Simulation summary

Crystal; Space group; Case; expt.; Method; Remark; Result
tetragonal Ir2EuSi2; I4/mmm, No. 139; -; -; DFT-r2SCAN; -; unsigned on-site spin magnetic moment (Eu, w/ SOC) 6.63 μ_B
rhombohedral Ba2MgB2O6; R-3m, No. 166; Ba vacancy (V(Ba)); -; r2SCAN with HSE06 band edges; further charges may be stable; "0–0 transition energy for electron capture starting from charge state -1 5.12 eV; Franck–Condon shift for electron capture at charge -1 1.12 eV; mean phonon energy Eph for capture of an electron by the -1 charge state 80 meV; HR factor S, lower limit (e⁻ capture, charge state -1) 14.0; classical energy barrier to non-radiative electron capture by the defect in charge state -1 3.56 eV; photoluminescence peak energy for radiative recombination of a conduction-band electron with the defect in charge state -1 4.00 eV"
rhombohedral Ba4As2HBr; R-3m, No. 166; -; -; DFT-r2SCAN; -; mean atomic volume 35.5 Å3/atom
orthorhombic ordered ZnS0.5Se0.5; Pmc21, No. 26; neutral Cu at an interstitial site (Cu(i)), 32-atom supercell, elemental reference states; -; DFT-HSE06; doubtful: it includes the strain energy of another functional's geometry; E_form 3.11 eV
Sr2PdAu3Sb4; P-4m2; -; -; r2SCAN+rVV10; -; "Sr-site Vzz -0.92 ×10²¹ V/m²; strontium electric field gradient (EFG) asymmetry parameter 0.95; magnitude of the Sr quadrupole coupling constant 6.75 MHz; frequency of the uppermost Sr NQR line 1.04 MHz; Pd-site Vzz -0.89 ×10²¹ V/m²; palladium electric field gradient (EFG) asymmetry parameter 0.00"
monoclinic BaNbP2O8; C2/m, No. 12; -; -; DFT-r2SCAN; -; "dNN(P–O) 1.51 Å; dNN(Nb–O) 1.96 Å; dNN(Ba–O) 2.80 Å"
Rb3SmTb2S6; C2/m; -; -; r2SCAN+rVV10; -; effective mass of electrons 0.54 mₑ
monoclinic GaSi2GeC3N; Pm, No. 6; -; -; DFT-PBEsol; -; formation energy per atom -0.21 eV per atom
cubic Ta3ZrC4; Pm-3m, No. 221; -; -; OFR2; -; mean atomic volume 11.5 Å3/atom
monoclinic In2Au3Pd4; C2/m, No. 12; -; -; SevenNet-l3i5 (machine-learned potential); -; formation energy per atom -0.37 eV per atom
monoclinic GaLaBaO4; P21/m, No. 11; -; -; DFT-r2SCAN; -; "electron effective mass me* along the b direction 0.53 mₑ; electron effective mass at 5° from the c axis 0.74 mₑ; me* (5° from a*) 1.7 mₑ"
Ag2ZnGeTe4; I-4; -; -; DFT-HSE06; -; calculated VBM–CBM gap 0.92 eV
Ag4TeSe; P4mm; -; -; r2SCAN+D3(BJ); -; orientationally averaged effective hole mass (harmonic average) 0.340 mₑ
orthorhombic Al3Sr2Ge4; Cmce, No. 64; -; -; DFT-r2SCAN; -; calculated VBM–CBM gap 0.00 eV
Te4O9; R-3; -; density = 5.9 g/cm³ (single crystal); r2SCAN+rVV10; -; "hull distance 0.0 meV/atom; E_coh 3.84 eV per atom; density 5.98 g/cc; heat of formation with spin-orbit effects included -1.078 eV per atom"
Ca5Bi6O8Br12; Immm; -; -; DFT-r2SCAN; -; "per-atom electron population of the occupied Br(4p) states 5.7; occupied Br 4p band center relative to the valence band maximum -1.53 eV"
orthorhombic Ga4La2Sr; Immm, No. 71; -; -; DFT-r2SCAN; -; "Sr-site Vzz -0.63 ×10²¹ V/m²; strontium electric field gradient (EFG) asymmetry parameter 0.41; magnitude of the Sr quadrupole coupling constant 4.68 MHz; frequency of the uppermost Sr NQR line 0.768 MHz; La-site Vzz 1.15 ×10²¹ V/m²; lanthanum electric field gradient (EFG) asymmetry parameter 0.23"
ScWN3; R3c; -; -; DFT-HSE06; -; calculated VBM–CBM gap 2.50 eV
tetragonal BiYTe; P4/nmm, No. 129; -; -; r2SCAN+rVV10; -; density of states at the Fermi level 0.12 per eV per atom
tetragonal Zn4CoMn; P4/mmm, No. 123; -; -; DFT-PBEsol; -; "unit-cell edge length a 2.753 Å; lattice parameter c 9.940 Å; density 8.274 g/cc; mean nearest-neighbor separation 2.508 Å; shortest Mn–neighbor distance in the first coordination shell 2.571 Å; maximum first-shell bond length around manganese 2.753 Å"
monoclinic TiHf2ScP4; P2/m, No. 10; -; -; DFT-r2SCAN; -; magnetization M 0.00 μ_B/atom
cubic spinel zinc germanate; Fd-3m, No. 227; -; Zn2GeO4 (R-3): volume = 13.41 Å³/atom (diffraction); DFT-r2SCAN; -; mean atomic volume 10.3 Å3/atom
monoclinic C12H14CdCl2N2; P21/c, No. 14; -; -; r2SCAN+rVV10; -; "per-atom electron population of the occupied N(2p) states 3.5; occupied N 2p band center relative to the valence band maximum -3.70 eV; per-atom electron population of the occupied H(1s) states 0.7; occupied H 1s band center relative to the valence band maximum -5.06 eV; per-atom electron population of the occupied Cd(4d) states 10; occupied Cd 4d band center relative to the valence band maximum -6.19 eV"
monoclinic C8H6S2; P21/c, No. 14; -; -; r2SCAN+D3(BJ); -; formation energy per atom 0.01 eV per atom
Ti2Nb; Pmmn; -; -; DFT-r2SCAN; -; mean atomic volume 17.6 Å3/atom
triclinic AuMgF5; P-1, No. 2; neutral Mg vacancy (V(Mg)), supercell of 28 atoms; -; DFT-r2SCAN; doubtful; calculated largest energy gap near the Fermi level 2.028 eV
triclinic Zr4S2TeSe5; P1, No. 1; -; -; TASK; -; effective mass of electrons 0.49 mₑ
tetragonal Cu3DyPb2Sr2O8; P4/mmm, No. 123; -; -; r2SCAN shifted to the HSE06 gap; 4f levels left out; "calculated onset energy in excess of the band gap Eg 0.05 eV; threshold energy for direct absorption of 10 per micrometer 2.84 eV; linear absorption coefficient (direct transitions, 589 nm) 0.00 per μm; theoretical maximum power conversion efficiency of a 0.5 μm thick solar cell from direct absorption 15.0 %"
rhombohedral MnCr3Nb2; R-3m, No. 166; -; -; DFT-r2SCAN; -; density 7.80 g/cc
monoclinic BiY5P6; C2/m, No. 12; -; -; r2SCAN shifted to the HSE06 gap; -; "refractive index n for 589 nm light polarised normal to (001) 4.53; nb(589 nm) 4.50; refractive index n along [100] at λ = 589 nm 4.54"
hexagonal Ti4C2SbAs; P-6m2, No. 187; -; -; DFT-r2SCAN; -; density of states at the Fermi level 0.55 per eV per atom
rhombohedral Sn6AuNi; R-3, No. 148; (10-10)-oriented surface, 9.2 Å thick layer; -; DFT-PBEsol; -; mean density of states in a window of roughly ±0.2 eV centred on EF 0.446 states/eV per atom